Simulation summary

Ni2Mn3O8 (space group C2/m, monoclinic), (1 0 0) facet, Ni termination above 4 O, from the bulk band edges
functional: DFT-HSE06
surface electron affinity: 3.62 eV

Fm-3m Cu(110) on I23 Bi12GeO20(110)
functional: r²SCAN+rVV10
remark: this method failed a lab check: work of separation
work of separation: 1.08 J/m²

antimony orthophosphate (space group P21/m, monoclinic)
functional: DD-r²SCANH with spin-orbit coupling
calculated band gap: 6.75 eV

MnCoAl2 (space group P4/mmm)
functional: DFT-r2SCAN
volume: 12.4 Å³/atom

vanadium trifluoride oxide (space group P21/c, monoclinic), S atom occupying a F lattice site, Wyckoff position 4e at (0.15, 0.64, 0.05)
functional: r²SCAN+rVV10 with HSE06 band edges
unpaired electrons (charge +3): 2
unpaired electrons (charge +2): 1
unpaired electrons (charge +1): 0.00
unpaired electrons (charge 0): 1
unpaired electrons (charge -1): 0.00

USbAs (space group P4/nmm, tetragonal)
functional: DFT-r2SCAN
shear modulus: 48.8 GPa
Young's modulus: 121 GPa
Poisson ratio: 0.24
density: 9.68 g/cm³
hydrostatic bulk modulus: 75.9 GPa
universal anisotropy index: 0.39
measured: density 9.9 g/cm³ (Cu2Sb type, X-ray density, X-ray diffraction)

ScHf2As3 (space group C2/m, monoclinic)
functional: DFT-r2SCAN
mean Bader basin volume (Sc): 11.0 Å³
mean Bader basin volume (Hf): 14.6 Å³
mean Bader basin volume (As): 27.6 Å³

WSi2N4/HfSe2 heterobilayer
functional: r²SCAN+rVV10 with HSE06 band edges
remark: this method failed a lab check: barrier for holes
hole barrier from the lower sheet into the upper: -0.207 eV

Pbam PbZrO3(001) on Fd-3m Ge(110)
functional: r²SCAN+rVV10 with HSE06 band edges
valence offset (film less substrate): -2.53 eV
conduction offset (film less substrate): 0.331 eV

(C4H4N2)(C4H4O4) (space group P-1, triclinic)
functional: r²SCAN+rVV10
energy above hull: 248 meV/atom
cohesive energy: 4.98 eV/atom
density: 1.62 g/cm³

Ca2Hf3O8 (space group C2/m), (31-1) surface, ending in O over O and HfO
functional: DFT-r2SCAN
calculated gap at face: 4.30 eV

Ge2N2O (space group Cmc21, orthorhombic), +1% strain applied along the [010] axis
functional: PET-OMat-S (machine-learned potential)
volume: 14.3 Å³/atom
measured: unstrained Ge2N2O (Cmc21): volume 13.68 Å³/atom (diffraction)

amorphous Zr53La36Y11 oxide
functional: DFT-r2SCAN
remark: a learned potential made the glass
static dielectric constant: 24.543

Ga2Te5 (space group I4/m), Rh substituting for Ga, 1 in 8
functional: DFT-r2SCAN
calculated widest gap near the Fermi level: 0.687 eV
calculated gap between filled and empty levels: 0.687 eV
measured: Ga2Te5 (I4/m): smallest direct gap 1.36 eV (film, optical absorption corrected for scattering)

cadmium(II) telluride (space group P6422, hexagonal)
functional: r²SCAN+rVV10
hole mass (in the ab plane): 0.32 m_e
hole mass (along c): 0.40 m_e
measured: CdTe (F-43m): hole mass 0.72 m_e; CdTe (zincblende, F-43m): hole mass 0.63 m_e (300 K)

NaTlIn2I8 (space group I-4m2, tetragonal)
functional: r²SCAN+rVV10
electrons per atom (filled shells, Tl 6s): 2.0
band centre from the valence band top (filled shells, Tl 6s): -3.65 eV
electrons per atom (filled shells, Tl 6p): 1.0
electrons per atom (filled shells, In 5s): 1.0
band centre from the valence band top (filled shells, In 5s): -5.73 eV
electrons per atom (filled shells, In 5p): 1.6